Calculated properties

When SrLaPt$_2$As$_2$ (space group P$\bar{3}$m1) is calculated with DFT (r2SCAN), the calculated electronic band gap is 0.0 eV.

We ran r2SCAN shifted to the HSE06 gap on KLaZrO4 (space group P-421m) and found that its ordinary refractive index at 589 nm is 1.91 and its refractive index along the c axis at 589 nm is 1.98.

We ran r2SCAN+U on Li$_2$CeMoF$_8$ (space group P$\bar{1}$) and found that its net magnetic moment μ is 0.0 μB per atom.

We ran hybrid DFT (HSE06) on La4Ge2SSe (space group Cmmm) (at 0.5 GPa) and found that its V/N is 28 Å^3/atom.

We ran DFT (PBEsol) on CaMg$_2$Sb$_2$ (space group P$\bar{3}$m1) (+1% equibiaxial strain in (0001)) and found that its lowest zone-centre optic mode frequency (negative when imaginary) is 76.15 cm^-1, its mean phonon thermal conductivity κ$_{ph}$ at a temperature of 300 K is 4.677 W m⁻¹ K⁻¹, its basal-plane (⊥ c) lattice thermal conductivity at room temperature is 4.739 W m⁻¹ K⁻¹, its c-axis component of the lattice thermal conductivity tensor at room temperature is 4.554 W m⁻¹ K⁻¹ and its Tr(κ$_L$)/3 at room temperature with zero isotopic mass variance is 4.728 W m⁻¹ K⁻¹. As measured, unstrained CaMg2Sb2 (P-3m1) has a thermal conductivity of 4.55 W/(m K) (polycrystal, 295 K, laser flash).

When a Bi self-interstitial ($\mathrm{Bi_{i}}$) in Sr$_4$BiI$_5$ (space group C2/m) (at the allowed chemical potentials that minimize its formation energy) is calculated with r2SCAN+rVV10 with HSE06 band edges (remark: further charges may be stable), the defect formation energy at the valence band maximum (q = +3) is 1.16 eV, the defect formation energy at the valence band maximum (q = +2) is 0.90 eV, the defect formation energy at the valence band maximum (q = +1) is 1.47 eV, the defect formation energy at the valence band maximum (q = 0) is 2.62 eV, the defect formation energy at the valence band maximum (q = -1) is 2.81 eV and the defect formation energy at the valence band maximum (q = -2) is 4.67 eV.

When TiSi2 on CdS(000-1) is calculated with DFT (r2SCAN), the interface energy is 0.74 J/m2.

We ran DFT (r2SCAN) on TbPdSn (space group Pnma) and found that its C44 is 43.4 GPa, its C55 is 42.8 GPa and its C66 is 38.9 GPa.

When AgZn$_2$Ga (space group R3m) is calculated with DFT (PBEsol), the heat of formation is 0.0 eV/atom.

When LaPd$_4$Bi$_4$ (space group I4/m) is calculated with r2SCAN+rVV10, the ε$_2$ at 0.5 eV excluding the intraband (Drude) term is 67, the ε$_2$ at 0.75 eV excluding the intraband (Drude) term is 39, the ε$_2$ at 1 eV excluding the intraband (Drude) term is 27, the ε$_2$ at 1.25 eV excluding the intraband (Drude) term is 29, the ε$_2$ at 1.5 eV excluding the intraband (Drude) term is 24 and the ε$_2$ at 2 eV excluding the intraband (Drude) term is 17.

We ran rev-vdW-DF2 on a freestanding sheet of Sc$_2$STe$_2$ (space group Cm) (2 ML) and found that its calculated electronic band gap is 0.0 eV.

We ran EAM (force field) on Fe$_2$PtPd (space group P4/mmm) (+0.8% equibiaxial strain in (001)) and found that its lowest zone-centre optic mode frequency (negative when imaginary) is 114.8 cm^-1.

We ran r2SCAN+rVV10 on RbNpSn$_2$Br$_8$ (space group P2/m) and found that its heat of formation is -1.3 eV/atom.

We ran DFT (r2SCAN) on SrCa$_4$CdSe$_6$ (space group C2/m) (-1.2% equibiaxial strain in (010)) and found that its lowest zone-centre optic mode frequency (negative when imaginary) is 53.71 cm^-1, its mean clamped-ion dielectric constant is 5.523 and its directionally averaged long-wavelength refractive index is 2.350.

When calcium formate (C$_2$H$_2$CaO$_4$) (space group P4$_3$2$_1$2) is calculated with r2SCAN+rVV10, the H–C nearest-neighbor distance is 1.10 Å, the C–O nearest-neighbor distance is 1.25 Å and the Ca–O nearest-neighbor distance is 2.31 Å.

We ran PET-OMat-S (machine-learned potential) on Mn$_5$Fe (space group P$\bar{6}$2m) and found that its lowest zone-centre optic mode frequency (negative when imaginary) is 158.5 cm^-1.